TaNb$_{2}$Mn (space group Immm), in the unit cell of HfNb$_{2}$Mn / r2SCAN meta-GGA / lowest optical phonon frequency at Γ (imaginary shown as negative) 128.5 cm^-1
cubic ZnIn2S4 (space group Fd-3m), electrons / r²SCAN + spin-orbit coupling / thermoelectric power at 600 K and a carrier density of 1e+18 cm⁻³ -382 μV/K / thermoelectric power at 600 K and a carrier density of 1e+19 cm⁻³ -213 μV/K / thermoelectric power at 600 K and a carrier density of 1e+20 cm⁻³ -144 μV/K
TiSe (space group P$\bar{6}$m2) / PBEsol+DMFT / maximum long-time d-shell magnetic moment in the paramagnetic phase 0.070 Bohr magnetons / largest equal-time local magnetic moment of any d shell 1.619 Bohr magnetons / quasiparticle mass enhancement factor m*/m$_{b}$ 1.230
HgBe3S3Te (space group P3m1) / DFT (PBEsol) / elastic stiffness constant C$_{33}$ 175.1 GPa / elastic stiffness constant C$_{44}$ 31.44 GPa / ν$_{VRH}$ 0.279 / polycrystalline longitudinal sound velocity 4.911 km/s / aggregate shear-wave velocity V$_{S}$ 2.718 km/s / Debye temperature from elastic constants 339.8 K
RaAg$_{2}$SiS$_{4}$ (space group I222) / DFT (PBEsol) / atomic volume 23.1 Å3/atom
Y3Te4 (space group I4/mmm) / r²SCAN+rVV10 / imaginary dielectric function ε$_{2}$ (interband only) at 0.5 eV 0.47 / imaginary dielectric function ε$_{2}$ (interband only) at 0.75 eV 0.17 / imaginary dielectric function ε$_{2}$ (interband only) at 1 eV 0.12 / imaginary dielectric function ε$_{2}$ (interband only) at 1.25 eV 0.25 / imaginary dielectric function ε$_{2}$ (interband only) at 1.5 eV 1.5 / imaginary dielectric function ε$_{2}$ (interband only) at 2 eV 5.7
Ca$_{2}$MgNi$_{3}$As$_{4}$ (space group P$\bar{4}$m2) / r2SCAN meta-GGA / imaginary dielectric function ε$_{2}$ (interband only) at 0.5 eV 60 / imaginary dielectric function ε$_{2}$ (interband only) at 0.75 eV 45 / imaginary dielectric function ε$_{2}$ (interband only) at 1 eV 24 / imaginary dielectric function ε$_{2}$ (interband only) at 1.25 eV 14 / imaginary dielectric function ε$_{2}$ (interband only) at 1.5 eV 10 / imaginary dielectric function ε$_{2}$ (interband only) at 2 eV 4.3
Ruddlesden-Popper Ba$_{2}$SnO$_{4}$ (space group I4/mmm) / DFT-LDA / lowest optical phonon frequency at Γ (imaginary shown as negative) 94.94 cm^-1
CdZn3S3Se (space group Cm) / HSE06 hybrid DFT / shortest interatomic distance 2.333 Å
RuPd4 (space group I4/m), 99Ru Mössbauer spectrum / r2SCAN meta-GGA / Ru isomer shift relative to Ru metal -0.28 mm/s / Ru Mössbauer quadrupole coupling constant e²qQ -0.05 mm/s / V$_{zz}$ at the Ru nucleus -0.66 ×10²¹ V/m² / quadrupole asymmetry parameter for ruthenium 0.05
TiTe$_{2}$ (space group P6$_{3}$mc) / rev-vdW-DF2 / atomic volume 27.0 Å3/atom [measured: TiTe2 (P-3m1): volume = 26.76 Å³/atom (diffraction)]
GdY$_{3}$V$_{4}$O$_{16}$ (space group C222) / r²SCAN shifted to the HSE06 gap / long-wavelength refractive index 2.03 / high-frequency dielectric constant ε$_{∞}$ 4.12 / n(589 nm) 2.08 / long-wavelength Δn 0.166 / Δn at 589 nm 0.180 / Abbe number (ν$_{d}$) 28
C$_{2}$Cl$_{4}$N$_{3}$P (space group Cmcm), at a pressure of 4 GPa / PET-MAD-S 1.6+D3(BJ) (machine-learned potential) / atomic volume 16.2 Å3/atom
CuAg$_{12}$In$_{3}$ (space group P4/mmm) / r2SCAN meta-GGA / imaginary dielectric function ε$_{2}$ (interband only) at 0.5 eV 75 / imaginary dielectric function ε$_{2}$ (interband only) at 0.75 eV 43 / imaginary dielectric function ε$_{2}$ (interband only) at 1 eV 26 / imaginary dielectric function ε$_{2}$ (interband only) at 1.25 eV 18 / imaginary dielectric function ε$_{2}$ (interband only) at 1.5 eV 8.6 / imaginary dielectric function ε$_{2}$ (interband only) at 2 eV 5.1
Cs$_{8}$Sb$_{2}$Po (space group Immm) / r²SCAN+rVV10 / calculated minimum vertical gap between the valence and conduction bands 0.93 eV / calculated band gap including spin-orbit coupling 0.62 eV
Y4Rh7Sb6 (space group Im-3m) / r2SCAN meta-GGA / ω$_{p}$ 2.54 eV / root mean square (RMS) electron velocity on the Fermi surface 3.26 ×10⁵ m/s / product of resistivity and mean free path 25.3 ×10⁻¹⁶ Ω m²